formula & symmetry & case & method & volume [Å³/atom] & measured \\
\hline
Cs$_{2}$MoO$_{4}$ (caesium molybdate) & C2/m, monoclinic & - & HSE06 hybrid DFT & 23.8 & Cs2MoO4 (Pnma): volume 23.15 Å³/atom (diffraction) \\
Pb3WO6 & P21/c & - & r2SCAN meta-GGA & 15.4 & - \\
Li$_{3}$LaSb$_{2}$ & P$\bar{3}$m1, trigonal & - & r2SCAN meta-GGA & 23.2 & - \\
BeMnF$_{4}$ & Cmcm, orthorhombic & - & r2SCAN meta-GGA & 11.8 & - \\
Cs$_{2}$TeF$_{6}$ & Fm$\bar{3}$m, cubic & - & HSE06 hybrid DFT & 23.9 & - \\
Y2Pt3Sn3 & P63/mcm & no spin & r2SCAN meta-GGA & 22.7 & - \\
Mg$_{3}$Zn$_{5}$O$_{8}$ & Pm, monoclinic & +1% uniaxial strain along [001] & rigid-ion Morse (force field) & 11.8 & - \\
LiI & Fm-3m & - & DFT-LDA & 24.4 & volume 27.00 Å³/atom (diffraction) \\
AgCu2Sb & P-6m2 & - & vdW-DF-cx & 17.9 & - \\
Co$_{2}$F$_{3}$ & C2/c, monoclinic & - & r2SCAN+U & 11.7 & - \\
Be2C & Fm-3m & - & HSE06 hybrid DFT & 6.7 & volume 6.77 Å³/atom (diffraction) \\
zinc-blende ZnS & - & -2% biaxial strain in the (001) plane & DFT (PBEsol) & 18.8 & unstrained ZnS (F-43m): volume 19.09 Å³/atom (diffraction) \\
ReBe$_{5}$ & F$\bar{4}$3m, cubic & - & r2SCAN meta-GGA & 9.0 & - \\
Na3TlFe2O6 & C2/m & - & r2SCAN+U & 11.6 & - \\
LaIn3 & Pm-3m & - & DFT (PBEsol) & 26.0 & - \\
cubic rhenium trioxide & - & - & r2SCAN meta-GGA & 13.1 & volume 13.02 Å³/atom (diffraction) \\
Sb2TeSe2 & R3m & - & HSE06+D3 & 27.8 & volume 28.79 Å³/atom (diffraction) \\
B2 BePd & Pm$\bar{3}$m, cubic & - & r2SCAN meta-GGA & 11.1 & volume 11.13 Å³/atom (diffraction) \\
Mn$_{3}$GaV$_{2}$O$_{8}$ & P1, triclinic & - & r2SCAN meta-GGA & 10.9 & - \\
LuYS$_{3}$ & Pnma, orthorhombic & - & r2SCAN meta-GGA & 22.8 & - \\
KPbBiF$_{6}$ & P$\bar{6}$, hexagonal & - & r2SCAN meta-GGA & 15.1 & - \\
HgAl$_{2}$S$_{4}$ & I$\bar{4}$, tetragonal & - & PET-OMat-S (machine-learned potential) & 23.4 & volume 22.07 Å³/atom (diffraction) \\
Na$_{3}$PSe$_{2}$S$_{2}$ & Fmm2, orthorhombic & - & r2SCAN+rVV10 & 22.4 & - \\
Li$_{2}$ScP$_{2}$ & P$\bar{3}$m1, trigonal & - & r2SCAN meta-GGA & 17.2 & - \\
Li7N2Cl & R-3m & - & r2SCANh & 11.7 & - \\
BaCd$_{5}$Zn$_{2}$ & Immm, orthorhombic & - & r2SCAN meta-GGA & 23.8 & - \\
NdZn2Al2 & I4/mmm & - & r2SCAN meta-GGA & 19.0 & - \\
LaAlO$_{3}$ (LAO) & P$\bar{6}$m2, hexagonal & - & DFT (PBEsol) & 16.4 & LaAlO3 (Pm-3m): volume 11.11 Å³/atom (diffraction) \\
NaLa$_{2}$Zn$_{5}$I$_{2}$ & R$\bar{3}$m, rhombohedral & - & r2SCAN meta-GGA & 24.8 & - \\
W2ReRh & Pmm2 & no spin & r2SCAN meta-GGA & 15.1 & - \\
Li2Al3Si & P-4m2 & - & r2SCAN meta-GGA & 18.5 & - \\
KCoMnF$_{7}$ & C2/c, monoclinic & - & r2SCAN+U & 14.6 & - \\